{"formula": "MgO", "observed": "shear modulus = 130.2 GPa (periclase (rocksalt), 298 K, adiabatic), Young's modulus = 300 GPa (rock-salt), Poisson's ratio = 0.185 (isotropic average of measured elastic constants), C11 = 297.08 GPa (single crystal, 298 K), C12 = 93 GPa (periclase, single crystal, 298 K, adiabatic)", "xc": "rVV10", "orientation-averaged shear modulus G [GPa]": 120, "isotropic Young's modulus [GPa]": 285, "effective isotropic Poisson ratio": 0.188, "elastic stiffness constant C11 [GPa]": 275, "elastic stiffness constant C12 [GPa]": 91.5, "elastic stiffness constant C13 [GPa]": 91.5}
{"formula": "α-BiB3O6", "xc": "DFT-PBE", "remark": "it relaxed far from the starting structure", "orientation-averaged shear modulus G [GPa]": 24.3, "isotropic Young's modulus [GPa]": 62.5, "effective isotropic Poisson ratio": 0.285, "elastic stiffness constant C11 [GPa]": 158, "elastic stiffness constant C12 [GPa]": 67.4, "elastic stiffness constant C13 [GPa]": 59.0}
{"formula": "MnP-type CrAs", "xc": "r²SCAN+D3", "orientation-averaged shear modulus G [GPa]": 70.2, "isotropic Young's modulus [GPa]": 173, "effective isotropic Poisson ratio": 0.233, "elastic stiffness constant C11 [GPa]": 188, "elastic stiffness constant C12 [GPa]": 74.5, "elastic stiffness constant C13 [GPa]": 73.7}
{"formula": "diopside (CaMgSi2O6)", "observed": "shear modulus = 73 GPa (powder, ultrasonic interferometry), Young's modulus = 165 GPa (diopside, polycrystal, quasi-isotropic average), Poisson's ratio = 0.26 (diopside)", "xc": "LAK", "orientation-averaged shear modulus G [GPa]": 76.5, "isotropic Young's modulus [GPa]": 190, "effective isotropic Poisson ratio": 0.238, "elastic stiffness constant C11 [GPa]": 224, "elastic stiffness constant C12 [GPa]": 78.1, "elastic stiffness constant C13 [GPa]": 60.4}
{"formula": "Ta2AlC MAX phase", "sg": "P63/mmc", "observed": "shear modulus = 121 GPa (polycrystal, experiment), Young's modulus = 292 GPa (211 MAX phase), Poisson's ratio = 0.2 (211 MAX phase)", "xc": "BLYP", "orientation-averaged shear modulus G [GPa]": 109, "isotropic Young's modulus [GPa]": 272, "effective isotropic Poisson ratio": 0.244, "elastic stiffness constant C11 [GPa]": 305, "elastic stiffness constant C12 [GPa]": 104, "elastic stiffness constant C13 [GPa]": 121}
{"formula": "monoclinic InNbO4", "sg": "P2/c, no. 13", "xc": "revPBE+D3", "orientation-averaged shear modulus G [GPa]": 61.0, "isotropic Young's modulus [GPa]": 163, "effective isotropic Poisson ratio": 0.334, "elastic stiffness constant C11 [GPa]": 241, "elastic stiffness constant C12 [GPa]": 136, "elastic stiffness constant C13 [GPa]": 138}
{"formula": "cyanospinel K2Cd(CN)4", "xc": "PBE+D3", "orientation-averaged shear modulus G [GPa]": 2.74, "isotropic Young's modulus [GPa]": 7.75, "effective isotropic Poisson ratio": 0.416, "elastic stiffness constant C11 [GPa]": 20.5, "elastic stiffness constant C12 [GPa]": 12.8, "elastic stiffness constant C13 [GPa]": 12.8}
{"formula": "Ti3AlC2 MAX phase", "observed": "shear modulus = 124 GPa, Young's modulus = 297.5 GPa (295 K, pulse-echo ultrasound), Poisson's ratio = 0.2 (295 K, pulse-echo ultrasound)", "xc": "DFT-PBE", "orientation-averaged shear modulus G [GPa]": 128, "isotropic Young's modulus [GPa]": 302, "effective isotropic Poisson ratio": 0.182, "elastic stiffness constant C11 [GPa]": 355, "elastic stiffness constant C12 [GPa]": 76.3, "elastic stiffness constant C13 [GPa]": 68.4}
{"formula": "triclinic CuWO4", "sg": "P-1", "xc": "HSEsol", "orientation-averaged shear modulus G [GPa]": 61.0, "isotropic Young's modulus [GPa]": 157, "effective isotropic Poisson ratio": 0.287, "elastic stiffness constant C11 [GPa]": 203, "elastic stiffness constant C12 [GPa]": 116, "elastic stiffness constant C13 [GPa]": 114}
{"formula": "BaV2O6·H2O", "sg": "P212121", "xc": "DFT-r2SCAN", "orientation-averaged shear modulus G [GPa]": 17.7, "isotropic Young's modulus [GPa]": 45.3, "effective isotropic Poisson ratio": 0.278, "elastic stiffness constant C11 [GPa]": 62.1, "elastic stiffness constant C12 [GPa]": 30.2, "elastic stiffness constant C13 [GPa]": 24.2}
{"formula": "AlB2-type MgB2", "sg": "P6/mmm, no. 191", "observed": "shear modulus = 115.3 GPa (ceramic, resonant ultrasound spectroscopy), Young's modulus = 272.5 GPa (ceramic, resonant ultrasound spectroscopy), Poisson's ratio = 0.183 (ceramic, resonant ultrasound spectroscopy)", "xc": "optB88-vdW", "orientation-averaged shear modulus G [GPa]": 118, "isotropic Young's modulus [GPa]": 280, "effective isotropic Poisson ratio": 0.185, "elastic stiffness constant C11 [GPa]": 424, "elastic stiffness constant C12 [GPa]": 56.5, "elastic stiffness constant C13 [GPa]": 35.3}